r²SCAN+rVV10 predicts that the (0001) facet of hafnium zirconium nitride Hf2ZrN2 (R-3m) has a work function Φ of 4.7 eV.
r²SCAN+rVV10 predicts that titanium diselenide (0001) on a silver bromide (111) substrate (remark: this method failed a lab check: work of separation) has an interface separation energy of 0.358 J/m^2.
HSE predicts that the barium bismuth scandium oxide Ba4Bi3ScO12 (Im-3m) has a theoretical Eg (with SOC) of 0.00 eV.
r²SCAN+U gives the strontium magnesium nickel oxide SrMg30NiO32 (P4/mmm) a magnitude of the Ni quadrupole coupling constant of 40.2 MHz and a highest Ni NQR frequency of 20.1 MHz.
GGA-PBEsol gives the magnesium cadmium beryllium sulfide Mg4CdBeS6 (P2/m) a bulk modulus of 81 GPa.
r²SCAN+U shifted to the HSE06 gap gives NaLi2CeI6 (R3) a static index of refraction (electronic only) of 1.85, an ε∞ of 3.41, an optical constant n at 589 nm of 1.89, a long-wavelength birefringence of 0.003, an optical anisotropy Δn (589 nm) of 0.003 and a reciprocal dispersive power of 32.
r²SCAN+rVV10 with HSE06 band edges gives the Zn_Si defect in stannite Cu2ZnSiTe4 (under the most favorable growth conditions for the defect) (remark: further charges may be stable) a charge-state 0 formation energy (EF at the VB maximum) of 1.13 eV and a charge-state -2 formation energy (EF at the VB maximum) of 1.59 eV.
r²SCAN predicts that the La-Cu-Ga-Al compound La2Cu4Ga3Al (P-4m2) has a lightness (L*) of 77, a CIELAB red-green coordinate a* of -1, a yellowness (b*) of 3 and a chroma C* of 3.
r²SCAN+U predicts that the lead cadmium cobalt fluoride PbCd2CoF8 (P2/m) has an electron density-of-states effective mass of 2.0 m_e, an effective conduction band density of states (300 K) of 7e+19 cm⁻³, a ΔE to next CB (same spin) of 0.51 eV, an effective mass (holes) of 3.4 m_e, a mh* (DOS) of 3.3 m_e and an effective density of states at the valence band edge at 300 K of 1.5e+20 cm⁻³.
r²SCAN+U gives the copper magnesium palladium oxide CuMgPdO4 (Imma) a net spin moment of 0.0 μB/atom.
r²SCAN+U gives the lithium copper uranium chloride LiCu2UCl8 (P-1) a saturation magnetisation μ_0M_s of 0.039 T.
LDA gives Tl2PdF3Cl (Amm2) (remark: doubtful: it includes the strain energy of another functional's geometry) an E_f of -1.4 eV atom⁻¹.
r²SCAN predicts that the indium phosphide InP3 (R-3m) has an ε′(633 nm) of 19 and an imaginary part of the dielectric constant at a wavelength of 633 nm of 18.
SOGGA11 gives the indium gallium aluminum phosphide InGa2AlP4 (P-42m) a Debye temperature from elastic constants of 361.7 K.
r²SCAN gives L12 TiPt3 (remark: metallic, and in good metals electrons carry most of the heat) a Wiedemann–Franz electronic thermal conductivity at 300 K of 51 W m⁻¹ K⁻¹, a B/G of 2.18, a speed of longitudinal sound waves of 4.89 km s⁻¹, a transverse wave speed cT of 2.61 km s⁻¹, an average elastic wave velocity vm of 2.91 km s⁻¹, a Debye characteristic temperature of 351 K and a lower limit of lattice thermal conductivity of 0.92 W m⁻¹ K⁻¹.
r²SCAN predicts that the bismuth scandium niobium oxide Bi6ScNb3O18 (P1) has a stiffness matrix element C44 of 47.2 GPa, a stiffness matrix element C55 of 59.5 GPa, a stiffness matrix element C66 of 47.4 GPa, a stiffness matrix element C14 of 0.3 GPa, a stiffness matrix element C15 of -0.5 GPa and a stiffness matrix element C16 of 3.9 GPa.
r²SCAN predicts that the lead cadmium sulfide PbCdS2 (R-3m) has an electron mass m* in the basal (ab) plane of 0.28 m_e and a me*[001] of 0.20 m_e.
r²SCAN gives the barium gallium silicide Ba5Ga5Si (P-6m2) an average interband ε₂ between 800 and 2500 nm of 20.
HSE06+D3(BJ) predicts that C4H4I2HgN2 (C2/c) has a theoretical Eg of 2.8 eV.
In the lab, MgGeO3 (Pbca) shows an optical gap of 5.68 eV (polycrystal, 295 K, diffuse reflectance). HSE06+D3(BJ) gives ilmenite-type MgGeO3 a theoretical Eg of 5.6 eV.
r²SCAN predicts that Y4O(NO3)(OH)9 (P21) has an effective mass of holes in the b direction of 8.0 m_e, a mh* (⊥ bc plane) of 8.2 m_e and a hole effective mass along the c axis of 47 m_e.
r²SCAN+rVV10 predicts that C32H26N2O12 (P-1) has a nearest-neighbour H–N distance of 1.01 Å, a nearest-neighbour H–O distance of 1.01 Å, a nearest-neighbour C–H distance of 1.08 Å, a nearest-neighbour C–O distance of 1.20 Å, a first-neighbor distance r(C–C) of 1.38 Å and a nearest-neighbour C–N distance of 1.38 Å.
r²SCAN+rVV10 gives the potassium lithium scandium phosphide K2LiScP2 (Ibam) an E_f of -1.0 eV atom⁻¹.
r²SCAN predicts that NaGeTaO5 (C2/c) has a theoretical minimum direct band gap of 4.06 eV and a theoretical Eg (with SOC) of 4.03 eV.
OFR2 predicts that the W-Fe compound W3Fe (Fm-3m) (remark: not the ground state) has an E_f of 0.2 eV atom⁻¹.
MGGAC gives the cesium sodium cerium chloride CsNa2CeCl6 (R3) a highest spin moment of any atom of 1.043 μ_B.
r²SCAN predicts that La2Y3Ge4 (P21/c) has an intraband plasma frequency of 1.62 eV, an rms Fermi velocity ⟨v_F²⟩^(1/2) of 2.30 ×10⁵ m/s, a product of resistivity and mean free path of 48.3 ×10⁻¹⁶ Ω m², a minimum plasma frequency of 1.00 eV, a maximum plasma energy ħω_p of 1.98 eV and a best-axis ρλ of 34.0 ×10⁻¹⁶ Ω m².
r²SCAN gives NpRu6Al5 (C2/m) a crystallographic density Dx of 9.56 g cm⁻³, a ΔE vs. competing phases of -13 meV/atom, a cohesive energy (E_coh) of 5.67 eV atom⁻¹ and a total DOS at the Fermi energy of 0.43 per eV per atom.
r²SCAN + spin-orbit coupling gives free carriers (electrons) in β-TeO3 a Seebeck coefficient at 600 K and a carrier concentration of 1e+18 cm⁻³ of -507 μV/K, a Seebeck coefficient at 600 K and a carrier concentration of 1e+19 cm⁻³ of -311 μV/K and a Seebeck coefficient at 600 K and a carrier concentration of 1e+20 cm⁻³ of -136 μV/K.
r²SCAN+rVV10 predicts that La8AsSe4S3 (R-3m) has a mean net atomic charge of La from Bader analysis of 1.57 e, a mean net atomic charge of As from Bader analysis of -1.84 e, a mean net atomic charge of Se from Bader analysis of -1.47 e and a mean net atomic charge of S from Bader analysis of -1.61 e.
r²SCAN gives the Fe-Cu-Al compound FeCu2Al3 (P4/mmm) a net spin moment of 0.0 μB/atom.
HSE06 + spin-orbit coupling predicts that the InGaSb (12.5% In)/InAlSb (18.75% In) interface, strained to InAs0.5625Sb0.4375 (001) has a band offset CBM(In0.1875Al0.8125Sb) − CBM(In0.125Ga0.875Sb) of 0.800 eV, a band offset VBM(In0.125Ga0.875Sb) − VBM(In0.1875Al0.8125Sb) of 0.433 eV, a theoretical band gap Eg of In0.125Ga0.875Sb of 0.166 eV and a theoretical band gap Eg of In0.1875Al0.8125Sb of 1.400 eV.